First-principles data

Compound	Symmetry	Case	Functional	Remark	ω_max(Γ) [1/cm]	observed
orthorhombic Nb4AsP3	Pmm2	biaxially strained by -4.5% in the (001) plane, cell otherwise fixed	HSE06	without LO-TO splitting	441	-
rhombohedral In2Ga3P2As3	R3m	-	PBEsol	without LO-TO splitting	352	-
C5H12N2S	P21/c	-	rVV10	without LO-TO splitting	3243	-
monoclinic C6H4LiNO3	C2/c	-	r²SCAN+rVV10	without LO-TO splitting	3223	-
BaV2PdO8	P-3	+1% biaxial strain in the (11-20) plane	PBEsol	without LO-TO splitting	928	-
WAg2Ni	P4/mmm	-	HSE06	without LO-TO splitting	255	-
trigonal Tl3V5O14	P31m	-	r²SCAN	without LO-TO splitting	1008	-
tetragonal BeZnS2	P-4m2	-	PBEsol+D3(BJ)	without LO-TO splitting	583	-
anatase (TiO2)	-	ε_[110] = +0.5%, uniaxial	PBEsol	without LO-TO splitting	618	unstrained TiO2 (anatase, I41/amd): highest zone-centre phonon 639 cm⁻¹ (powder, Raman)
rhombohedral Ba4PtO6	R-3c	-	r²SCAN	without LO-TO splitting	513	-
tetragonal Ni3Fe4	I4/mmm	-	MACE-MPA-0 (machine-learned potential)	without LO-TO splitting	241	-
tetragonal MgCoGaO4	P4_122	-	r²SCAN+U	without LO-TO splitting	743	-
tetragonal SrHfO3	P4/mbm	-	r²SCAN	without LO-TO splitting	797	-
tetragonal Cu2ZnSnS4	I-42m	-	PET-OMAD-S (machine-learned potential)	without LO-TO splitting	339	Cu2ZnSnS4 (I-4): highest zone-centre phonon 352 cm⁻¹ (single crystal, polarised Raman scattering)
orthorhombic CsO2Cl	Cmcm	-	r²SCAN	without LO-TO splitting	831	-
tetragonal BaAg2SiSe4	I-42m	biaxially strained by +1.5% in the (001) plane, cell otherwise fixed	PET-OMAD-S (machine-learned potential)	without LO-TO splitting	390	-